K2Tl3InBr6 (C2) by DFT-PBEsol -> E_form -1.2 eV per atom
Hg3SnTe2Cl6 (C2/m) by DFT-HSE06 -> computed minimum direct band gap 2.92 eV, computed electronic band gap Eg with SOC included 2.66 eV, computed spin-orbit-corrected direct band-gap energy 2.83 eV
BaWO4 (P21/c) by DFT-r2SCAN -> atomic volume 15 Å3/atom
ZnMn3C (Pm-3m), +2.4% biaxial strain in (110), no Poisson relaxation by DFT-r2SCAN -> minimum optical phonon frequency ω_min at the Γ point (imaginary modes negative) 133.8 cm^-1
Pd4TiZr (Cmcm) by DFT-r2SCAN -> electronic density of states at the Fermi level N(EF) 0.69 per eV per atom
Ir7Ru3 (C2/m) by DFT-r2SCAN -> NN Ru–Ru separation 2.66 Å, Ru–Ir nearest-neighbor distance 2.67 Å, NN Ir–Ir separation 2.69 Å
CaTlInPbI6 (R3) by DFT-HSE06 -> calculated density 4.806 g/cm³, average nearest-neighbor distance 3.233 Å, lattice constant a 8.514 Å, cell parameter along the c axis 21.92 Å, average of the 4 shortest interatomic distances from the I site 3.370 Å
fcc Cu(111)/tetragonal MgF2(110) interface by r²SCAN+rVV10 with HSE06 band edges (remark: this method failed a lab check: a barrier's change between two metals on one substrate) -> n-type SBH 2.95 eV, p-type SBH 6.68 eV
In2MnTl2Cl6 (C2/m) by r²SCAN+U+rVV10 -> E_form -1.2 eV per atom
MnCs2Po2S6 (P6_3/mcm) by r²SCAN+rVV10 -> Mn–S nearest-neighbor distance 2.62 Å, Po–S nearest-neighbor distance 2.74 Å, Cs–S nearest-neighbor distance 3.51 Å
Ni(001)/Li3PO4(110) (lithiophosphate type) by r²SCAN+rVV10 with HSE06 band edges -> n-type SBH 4.21 eV
CoZn2O4 (I-42d) by r²SCAN+U -> E_form -1.3 eV per atom
cubic BaZrO3(100)/hexagonal MoSe2(0001) by r²SCAN+rVV10 with HSE06 band edges -> VBO (film − the substrate) -0.94 eV, CBO (film − the substrate) 2.34 eV
Bi2YSbTe6 (P2_1/m) by r²SCAN+rVV10 -> atomic volume 33 Å3/atom
B6S (R-3m) by the RPA on formation and cohesion (on r²SCAN's orbitals) -> RPA-calculated E_form -0.29 eV per atom, atomisation energy per atom within the random phase approximation (RPA) 5.47 eV per atom
zincblende gallium monoarsenide, Na interstitial, at the allowed chemical potentials that minimize its formation energy by r²SCAN with HSE06 band edges -> defect formation energy E^f for a mid-gap Fermi level 1.21 eV
rhombohedral KNdTe2(10-14) covered by cubic Rb3AuO(110) by r²SCAN+rVV10 -> work of separation W_sep 0.53 J m-2, shortest distance across the interface 2.05 Å, interface dipole -2.20 eV
InRuO4 (P21/c), double counting: following, bands: r2scan, kelvin: 600 by r²SCAN+DMFT at 600 K -> spectral weight on magnetic ions normalised to the total at the poorer edge of the DMFT energy gap, assigned 0 if there is no gap or a broad band sets it 51 %
ThTe3 (thorium tritelluride) (P2_1/m), calculated at 300 K by r²SCAN+rVV10 -> κL along a in a single 100 nm grain 1.7 W m⁻¹ K⁻¹, b-axis κph within one 100 nm crystallite 1.9 W m⁻¹ K⁻¹, intragranular κ_lat along the c axis (grain size 100 nm) 0.31 W m⁻¹ K⁻¹
ZnAs2 (I4122) by DFT-r2SCAN -> low-frequency dielectric constant 20 [lab value: ZnAs2 (P21/c): static permittivity 15]
WV2C3 (P6_3/mmc) by DFT-r2SCAN -> atomic volume 9 Å3/atom
YMg5Ca2 (I4/mmm), (100) face, 10.7 Å thick film by DFT-PBEsol -> E_surf 0.8 J m-2
SnMgSb (P2_1/m) by r²SCAN+rVV10 -> interband imaginary permittivity ε″ at 3 eV 23, interband imaginary permittivity ε″ at 5 eV 7.4
Ga11Mn4 (P-1) by DFT-r2SCAN -> largest on-site spin moment (sphere-integrated) 3.23 μB